Simulation summary

crystal; space group; system; functional; remark; result; measured
CoNi3; P4/mmm; -; r2SCAN; -; "density of states within about 0.2 eV of the Fermi level 1.050 states/eV per atom; mean Fermi velocity 3.244 10⁵ m/s; spin polarisation near the Fermi level -73.10 %; largest spin moment on one atom 1.899 μB"; CoNi3 (alloy, Fm-3m): ordered moment 1.9 μB (for Co, neutron diffuse scattering)
Ti2WPt; Fm-3m; -; r2SCAN; -; calculated band gap 0.00 eV; -
Hf2Pd6Au; C2/m; -; r2SCAN; -; "states at the Fermi level per eV per atom of its element (Hf 5d) 1.06; states at the Fermi level per eV per atom of its element (Pd 4d) 0.28; states at the Fermi level per eV per atom of its element (Au 5d) 0.090"; -
YMgCo2; P2/m; -; r2SCAN; -; "density 5.23 g/cm³; energy above competing phases 19 meV/atom; cohesive energy 3.92 eV/atom; states at Fermi level 0.56 per eV per atom"; -
copper chromium disulfide (CuCrS2); P21/m, monoclinic; double counting: following, bands: r2scan, kelvin: 600, wavelength: 633; r2SCAN+DMFT at 600 K with no U on the anions, paramagnetic, at long wavelengths; -; long-wave refractive index by DMFT 3.71; -
GeO5Sn3; P21, monoclinic; -; r2SCAN+SOC; -; undoped Seebeck coefficient with scattering by density of states (900 K) 319 μV/K; -
Ag2Br4NaRb; I222, orthorhombic; -; r2SCAN+rVV10; -; "field gradient Vzz (Rb) -0.43 ×10²¹ V/m²; field gradient's asymmetry (Rb) 0.01; quadrupole coupling size (Rb) 1.38 MHz; highest NQR line (Rb) 0.692 MHz; field gradient Vzz (Na) 0.25 ×10²¹ V/m²; field gradient's asymmetry (Na) 0.88"; -
CuNTi2; Cmcm, orthorhombic; -; r2SCAN; metallic, and in good metals electrons carry most of the heat; "bulk over shear modulus 1.97; longitudinal sound speed 7.13 km/s; transverse sound speed 3.92 km/s; mean sound speed 4.37 km/s; Debye temperature 568 K; minimum lattice thermal conductivity 1.6 W/(m K)"; -
Ba2Ca3Sr2; R-3m, rhombohedral; -; r2SCAN; -; "field gradient Vzz (Ba) -1.20 ×10²¹ V/m²; field gradient's asymmetry (Ba) 0.00; quadrupole coupling size (Ba) 6.87 MHz; highest NQR line (Ba) 3.44 MHz; field gradient Vzz (Sr) 1.93 ×10²¹ V/m²; field gradient's asymmetry (Sr) 0.00"; -
AsCdPSi; I212121, orthorhombic; (001) slab, terminated by a half-occupied layer of As, with CdSi beneath, from the bulk band edges; r2SCAN; -; surface electron affinity 4.06 eV; -
PbTe2Zn; P3m1, trigonal; at the lattice parameters of HgZnTe2; PBEsol+D3; -; density of states within about 0.2 eV of the Fermi level 0.150 states/eV per atom; -
Cs2SrHgF6; Fm-3m; -; r2SCAN; -; mean electron mass 0.71 electron masses; -